DFT results

Ni2Ca3Ge4 in C2/m by r2SCAN => bulk modulus 68 GPa
trinickel silicide in Pm-3m by r2SCAN => bulk modulus 241 GPa
ZnSnO3 in Pnma by r2SCAN => bulk modulus 194 GPa
Cu2LiNaRb2As2 in Pm by PET-MAD-S 1.6 (machine-learned potential) => bulk modulus 23 GPa
Ni3LiO4 in P-1 by r2SCAN => bulk modulus 175 GPa
Co3Cs4F10 in P-1 by r2SCAN+U => bulk modulus 38 GPa
Sn2SrP2 in P-3m1 by r2SCAN+rVV10 => bulk modulus 35 GPa
hexagonal Mn3Sn in P63/mmc by r2SCAN => bulk modulus 76 GPa [experiment: bulk modulus = 64.5 GPa (hexagonal kagome, antiferromagnetic, single crystal, 300 K, resonant ultrasound spectroscopy)]
diamond-cubic germanium by BEEF-vdW => bulk modulus 55 GPa [experiment: bulk modulus = 77 GPa (diamond structure, single crystal)]
AlZnAsS in R3m by r2SCAN => bulk modulus 74 GPa
FeSiP3O11 in R-3c by r2SCAN+U => bulk modulus 53 GPa
PdV in P2/m by SevenNet-l3i5 (machine-learned potential) => bulk modulus 194 GPa
La2InSi2 in Pbam by r2SCAN => bulk modulus 64 GPa
NbTa2Ge6 in C222 by r2SCAN => bulk modulus 161 GPa
Zn4PdZr in P6/mmm by r2SCAN => bulk modulus 126 GPa
Sr3Mo2O7 in Immm by r2SCAN+U => bulk modulus 155 GPa
spinel zinc indate by r2SCAN => bulk modulus 157 GPa
Mn2AgGeTe4 in I-42m by r2SCAN+rVV10 => bulk modulus 42 GPa
CuPrGe2 in Cmcm by r2SCAN+rVV10 => bulk modulus 96 GPa
ZrTa2Fe3 in P4/mmm by r2SCAN => bulk modulus 181 GPa
Y3P2Te in P-3m1 by r2SCAN => bulk modulus 81 GPa
Fe3ZnSr4O12 in Im-3m by r2SCAN+U => bulk modulus 145 GPa
chromium niobate in Pbcn by r2SCAN+U => bulk modulus 242 GPa [experiment: CrNbO4 (alloy, P42/mnm): bulk modulus = 180 GPa]
TiUBaO6 in P2_1/c by r2SCAN => bulk modulus 77 GPa